First-principles data

At the r2SCAN level, AgPdO₂ (No. 47) shows a min. optical phonon freq. at Γ (imag. as negative) of 112.6 1/cm, an average linear thermal expansion coefficient at 300 K of 5.948 ppm/K, a thermodynamic Grüneisen parameter γth at 300 K of 0.939, a Cp at 300 K of 82.76 J/(mol K) and an absolute entropy at 298.15 K of 97.04 J/(mol K).

According to PBEsol, GeSi7 (Cmm2) has a min. optical phonon freq. at Γ (imag. as negative) of 99.41 1/cm, an average linear thermal expansion coefficient at 300 K of 2.137 ppm/K, a thermodynamic Grüneisen parameter γth at 300 K of 0.334, a Cp at 300 K of 164.32 J/(mol K) and an absolute entropy at 298.15 K of 175.20 J/(mol K).

At the PBEsol level, zircon-type CaCrO₄ shows a min. optical phonon freq. at Γ (imag. as negative) of 63.48 1/cm, an average linear thermal expansion coefficient at 300 K of 8.204 ppm/K, an αc at 300 K of 14.54 ppm/K, a thermodynamic Grüneisen parameter γth at 300 K of 0.836, a Cp at 300 K of 110.82 J/(mol K) and an absolute entropy at 298.15 K of 121.50 J/(mol K). Experimentally, it has a linear thermal expansion coefficient of 20.6 10⁻⁶/K (powder, along c, 298 to 848 K, variable-temperature X-ray diffraction) and a standard entropy of 134 J/(mol K) (single crystal, 298 K).

At the PBEsol level, B33 HfNi (Cmcm) shows a min. optical phonon freq. at Γ (imag. as negative) of 94.19 1/cm, an average linear thermal expansion coefficient at 300 K of 8.250 ppm/K, a thermodynamic Grüneisen parameter γth at 300 K of 1.577, a Cp at 300 K of 49.22 J/(mol K) and an absolute entropy at 298.15 K of 74.20 J/(mol K).

According to PET-OMAD-S (machine-learned potential), TaW2Mo (F-43m) has a min. optical phonon freq. at Γ (imag. as negative) of 165.0 1/cm, an average linear thermal expansion coefficient at 300 K of 5.126 ppm/K, a thermodynamic Grüneisen parameter γth at 300 K of 1.633, a Cp at 300 K of 95.20 J/(mol K) and an absolute entropy at 298.15 K of 130.44 J/(mol K).

According to PBEsol, Fe₃GaN (No. 221) has a min. optical phonon freq. at Γ (imag. as negative) of 155.1 1/cm, an average linear thermal expansion coefficient at 300 K of 8.360 ppm/K, a thermodynamic Grüneisen parameter γth at 300 K of 1.976, a Cp at 300 K of 107.75 J/(mol K) and an absolute entropy at 298.15 K of 123.60 J/(mol K).

According to PET-OMAD-S (machine-learned potential), TiRhAl₂ (No. 123) has a min. optical phonon freq. at Γ (imag. as negative) of 161.2 1/cm, an average linear thermal expansion coefficient at 300 K of 9.244 ppm/K, a thermodynamic Grüneisen parameter γth at 300 K of 1.481, a Cp at 300 K of 90.48 J/(mol K) and an absolute entropy at 298.15 K of 100.68 J/(mol K).

According to r2SCAN, HfRuIrGa (No. 216) has a min. optical phonon freq. at Γ (imag. as negative) of 169.2 1/cm, an average linear thermal expansion coefficient at 300 K of 7.036 ppm/K, a thermodynamic Grüneisen parameter γth at 300 K of 1.916, a Cp at 300 K of 95.92 J/(mol K) and an absolute entropy at 298.15 K of 131.88 J/(mol K).